When Y₈PdGa₂ (C2/m, no. 12) is calculated with r2SCAN (remark: metallic, and in good metals electrons carry most of the heat), the Pugh ratio (K/G) is 2.33, the longitudinal sound velocity is 4.02 km s⁻¹, the shear wave velocity is 2.10 km s⁻¹, the average speed of sound is 2.35 km s⁻¹, the θ_Debye is 233 K and the minimum lattice contribution to the thermal conductivity is 0.51 W/m-K.
We ran r2SCAN on WMo14Cr (P4/mmm) (remark: metallic, and in good metals electrons carry most of the heat) and found that its Pugh ratio (K/G) is 2.07, its longitudinal sound velocity is 6.36 km s⁻¹, its shear wave velocity is 3.45 km s⁻¹, its average speed of sound is 3.85 km s⁻¹, its θ_Debye is 460 K and its minimum lattice contribution to the thermal conductivity is 1.2 W/m-K.
When Ba2CuO2Cl (R-3m) is calculated with r2SCAN, the Pugh ratio (K/G) is 3.03, the longitudinal sound velocity is 3.89 km s⁻¹, the shear wave velocity is 1.86 km s⁻¹, the average speed of sound is 2.09 km s⁻¹, the θ_Debye is 213 K and the minimum lattice contribution to the thermal conductivity is 0.49 W/m-K.
We ran r²SCAN+rVV10 on Ce3TiSb5 (P63/mcm) (remark: metallic, and in good metals electrons carry most of the heat) and found that its Pugh ratio (K/G) is 1.66, its longitudinal sound velocity is 3.96 km s⁻¹, its shear wave velocity is 2.29 km s⁻¹, its average speed of sound is 2.54 km s⁻¹, its θ_Debye is 254 K and its minimum lattice contribution to the thermal conductivity is 0.53 W/m-K.
We ran r2SCAN on CoNiAl₂ (P4/mmm, no. 123) (remark: metallic, and in good metals electrons carry most of the heat) and found that its Pugh ratio (K/G) is 1.69, its longitudinal sound velocity is 7.20 km s⁻¹, its shear wave velocity is 4.14 km s⁻¹, its average speed of sound is 4.60 km s⁻¹, its θ_Debye is 604 K and its minimum lattice contribution to the thermal conductivity is 1.7 W/m-K.
When Li₆MoN₄ (P4₂/nmc, no. 137) is calculated with r2SCAN, the Pugh ratio (K/G) is 1.23, the longitudinal sound velocity is 7.88 km s⁻¹, the shear wave velocity is 4.92 km s⁻¹, the average speed of sound is 5.42 km s⁻¹, the θ_Debye is 756 K and the minimum lattice contribution to the thermal conductivity is 2.2 W/m-K.
When ScIrGa₅ (P4/mmm, no. 123) is calculated with r2SCAN (remark: metallic, and in good metals electrons carry most of the heat), the Pugh ratio (K/G) is 2.37, the longitudinal sound velocity is 4.53 km s⁻¹, the shear wave velocity is 2.35 km s⁻¹, the average speed of sound is 2.63 km s⁻¹, the θ_Debye is 305 K and the minimum lattice contribution to the thermal conductivity is 0.78 W/m-K.
We ran r²SCAN+rVV10 on CdZnTeSe (Cc, no. 9) and found that its Pugh ratio (K/G) is 2.71, its longitudinal sound velocity is 3.74 km s⁻¹, its shear wave velocity is 1.86 km s⁻¹, its average speed of sound is 2.09 km s⁻¹, its θ_Debye is 205 K and its minimum lattice contribution to the thermal conductivity is 0.45 W/m-K.
We ran r²SCAN+rVV10 on C₁₄H₈Ag₂N₈ (P1̄, no. 2) and found that its Pugh ratio (K/G) is 2.75, its longitudinal sound velocity is 3.76 km s⁻¹, its shear wave velocity is 1.86 km s⁻¹, its average speed of sound is 2.09 km s⁻¹, its θ_Debye is 281 K and its minimum lattice contribution to the thermal conductivity is 0.85 W/m-K.
When C₁₈H₁₃NO (C2/c, no. 15) is calculated with r²SCAN+rVV10, the Pugh ratio (K/G) is 2.85, the longitudinal sound velocity is 3.54 km s⁻¹, the shear wave velocity is 1.73 km s⁻¹, the average speed of sound is 1.94 km s⁻¹, the θ_Debye is 275 K and the minimum lattice contribution to the thermal conductivity is 0.88 W/m-K.
We ran r2SCAN on ScPd7Si2 (I4/mmm) (remark: metallic, and in good metals electrons carry most of the heat) and found that its Pugh ratio (K/G) is 2.96, its longitudinal sound velocity is 5.20 km s⁻¹, its shear wave velocity is 2.51 km s⁻¹, its average speed of sound is 2.82 km s⁻¹, its θ_Debye is 338 K and its minimum lattice contribution to the thermal conductivity is 0.92 W/m-K.
When SrPdAuGe₂ (I4̄m2, no. 119) is calculated with r2SCAN (remark: metallic, and in good metals electrons carry most of the heat), the Pugh ratio (K/G) is 2.66, the longitudinal sound velocity is 3.81 km s⁻¹, the shear wave velocity is 1.90 km s⁻¹, the average speed of sound is 2.14 km s⁻¹, the θ_Debye is 232 K and the minimum lattice contribution to the thermal conductivity is 0.56 W/m-K.
We ran r2SCAN on Cu3Mo2O9 (Pnma) and found that its Pugh ratio (K/G) is 1.91, its longitudinal sound velocity is 4.60 km s⁻¹, its shear wave velocity is 2.56 km s⁻¹, its average speed of sound is 2.85 km s⁻¹, its θ_Debye is 353 K and its minimum lattice contribution to the thermal conductivity is 0.94 W/m-K.
We ran r2SCAN on TaAsO4 (P-1) and found that its Pugh ratio (K/G) is 1.29, its longitudinal sound velocity is 4.25 km s⁻¹, its shear wave velocity is 2.63 km s⁻¹, its average speed of sound is 2.90 km s⁻¹, its θ_Debye is 361 K and its minimum lattice contribution to the thermal conductivity is 0.93 W/m-K.
We ran r²SCAN+rVV10 on HgSn₃SbP (P2₁/m, no. 11) (remark: metallic, and in good metals electrons carry most of the heat) and found that its Pugh ratio (K/G) is 2.57, its longitudinal sound velocity is 2.81 km s⁻¹, its shear wave velocity is 1.42 km s⁻¹, its average speed of sound is 1.59 km s⁻¹, its θ_Debye is 158 K and its minimum lattice contribution to the thermal conductivity is 0.35 W/m-K.
When Er₂WO₆ (P2/c, no. 13) is calculated with r2SCAN, the Pugh ratio (K/G) is 2.07, the longitudinal sound velocity is 5.58 km s⁻¹, the shear wave velocity is 3.03 km s⁻¹, the average speed of sound is 3.38 km s⁻¹, the θ_Debye is 438 K and the minimum lattice contribution to the thermal conductivity is 1.2 W/m-K.
We ran r2SCAN on Y₂Ni₂Ir₂P₃ (I4̄m2, no. 119) (remark: metallic, and in good metals electrons carry most of the heat) and found that its Pugh ratio (K/G) is 2.01, its longitudinal sound velocity is 5.63 km s⁻¹, its shear wave velocity is 3.08 km s⁻¹, its average speed of sound is 3.44 km s⁻¹, its θ_Debye is 408 K and its minimum lattice contribution to the thermal conductivity is 1.0 W/m-K.
We ran r²SCAN+U+rVV10 on MgV8O20 (Pm) and found that its Pugh ratio (K/G) is 1.60, its longitudinal sound velocity is 5.49 km s⁻¹, its shear wave velocity is 3.20 km s⁻¹, its average speed of sound is 3.55 km s⁻¹, its θ_Debye is 459 K and its minimum lattice contribution to the thermal conductivity is 1.2 W/m-K.
When Sc₆Ir₅ (Immm, no. 71) is calculated with r2SCAN (remark: metallic, and in good metals electrons carry most of the heat), the Pugh ratio (K/G) is 2.28, the longitudinal sound velocity is 4.76 km s⁻¹, the shear wave velocity is 2.50 km s⁻¹, the average speed of sound is 2.80 km s⁻¹, the θ_Debye is 319 K and the minimum lattice contribution to the thermal conductivity is 0.80 W/m-K.
When ScTi2Pt9 (P4/mmm) is calculated with r2SCAN (remark: metallic, and in good metals electrons carry most of the heat), the Pugh ratio (K/G) is 2.18, the longitudinal sound velocity is 4.79 km s⁻¹, the shear wave velocity is 2.56 km s⁻¹, the average speed of sound is 2.85 km s⁻¹, the θ_Debye is 342 K and the minimum lattice contribution to the thermal conductivity is 0.89 W/m-K.
When beta′-lithium nickel phosphate is calculated with r²SCAN+U, the Pugh ratio (K/G) is 1.86, the longitudinal sound velocity is 7.59 km s⁻¹, the shear wave velocity is 4.25 km s⁻¹, the average speed of sound is 4.73 km s⁻¹, the θ_Debye is 664 K and the minimum lattice contribution to the thermal conductivity is 2.0 W/m-K. In experiments on LiNiPO4 (Pnma), the Debye temperature is 645 K (single crystal, from elastic constants).
When ZrTa₄Mn₅ (P4/mmm, no. 123) is calculated with r2SCAN (remark: metallic, and in good metals electrons carry most of the heat), the Pugh ratio (K/G) is 2.05, the longitudinal sound velocity is 5.51 km s⁻¹, the shear wave velocity is 2.99 km s⁻¹, the average speed of sound is 3.34 km s⁻¹, the θ_Debye is 408 K and the minimum lattice contribution to the thermal conductivity is 1.1 W/m-K.
When AgSeF₆ (Fm3̄m, no. 225) is calculated with r2SCAN (remark: metallic, and in good metals electrons carry most of the heat), the Pugh ratio (K/G) is 3.89, the longitudinal sound velocity is 4.36 km s⁻¹, the shear wave velocity is 1.91 km s⁻¹, the average speed of sound is 2.15 km s⁻¹, the θ_Debye is 245 K and the minimum lattice contribution to the thermal conductivity is 0.67 W/m-K.
When Ag₂AlGeTe₄ (Pmn2₁, no. 31) is calculated with r²SCAN+rVV10 (remark: metallic, and in good metals electrons carry most of the heat), the Pugh ratio (K/G) is 3.63, the longitudinal sound velocity is 3.30 km s⁻¹, the shear wave velocity is 1.48 km s⁻¹, the average speed of sound is 1.67 km s⁻¹, the θ_Debye is 158 K and the minimum lattice contribution to the thermal conductivity is 0.35 W/m-K.